{"compound": "tetragonal La2SnSbTe2", "space_group": "P-4m2", "method": "r2SCAN", "crystallographic density Dx [g/cm^3]": 6.76, "E_coh [eV atom⁻¹]": 4.41, "electronic density of states at the Fermi level N(EF) [per eV per atom]": 0.49}
{"compound": "TiAl2Si", "space_group": "I4/mmm", "method": "r2SCAN", "calculated bandgap energy [eV]": 0.00}
{"compound": "tetragonal La2V2O3S2", "space_group": "I4/mmm", "method": "r2SCAN", "crystallographic density Dx [g/cm^3]": 5.62, "decomposition energy (negative if stable) [meV atom⁻¹]": 20, "E_coh [eV atom⁻¹]": 6.22}
{"compound": "NbWSi4", "space_group": "P4/mmm", "system": "on the lattice of VWSi4", "method": "LDA", "DOS near EF (about ±0.2 eV) [states/eV per atom]": 0.217}
{"compound": "BN", "space_group": "F-43m", "method": "PBE", "calculated lowest direct bandgap [eV]": 8.722, "experiment": "BN (hexagonal (layered), P63/mmc): smallest direct gap = 6.42 eV (film, 300 K, photocurrent excitation spectroscopy)"}
{"compound": "orthorhombic Sr(OCN)2", "space_group": "Fdd2", "method": "r2SCAN", "mean atomic volume [Å^3/atom]": 14.5}
{"compound": "ScCuGe", "space_group": "P63mc", "method": "r2SCAN", "crystallographic density Dx [g/cm^3]": 6.15, "E_coh [eV atom⁻¹]": 4.64, "electronic density of states at the Fermi level N(EF) [per eV per atom]": 0.12}
{"compound": "tetragonal TiFeCoSi", "space_group": "P4/nmm", "system": "double counting: fixed, kelvin: 600", "method": "PBEsol+DMFT at 600 K with a fixed double counting", "minimum of the magnetic-ion character at the VBM and at the CBM (DMFT, 0 if gapless or if the gap is set by a wide band) [%]": 0.0}
{"compound": "antifluorite Na2Se", "space_group": "Fm-3m", "system": "+3% uniaxial strain along [001]", "method": "PBEsol", "lowest zone-centre optic mode frequency (negative when imaginary) [cm^-1]": 152.5, "average lattice thermal conductivity at room temperature [W/(m K)]": 3.744, "κ_lat ⊥ c at room temperature [W/(m K)]": 3.718, "κL along the c axis at room temperature [W/(m K)]": 3.796, "mean phonon thermal conductivity κph at room temperature, excluding phonon-isotope scattering [W/(m K)]": 3.781}
{"compound": "trigonal NbSeCl", "space_group": "P-3m1", "method": "vdW-DF-cx", "crystallographic density Dx [g/cm^3]": 5.61, "decomposition energy (negative if stable) [meV atom⁻¹]": -1, "electronic density of states at the Fermi level N(EF) [per eV per atom]": 0.10}
{"compound": "tetragonal SrPbTi2O6", "space_group": "P4mm", "method": "HSE06", "mean atomic volume [Å^3/atom]": 12.3}
{"compound": "LaCuOSe", "space_group": "P4/nmm", "method": "LDA", "hole effective mass mh* harmonically averaged over directions [m_0]": 0.534, "experiment": "LaCuOSe (P4/nmm): hole mass = 1.6 m_e (1.7e+21 carriers per cm³, 298 K, Mg-doped, degenerate p-type, epitaxial film, free-carrier absorption)"}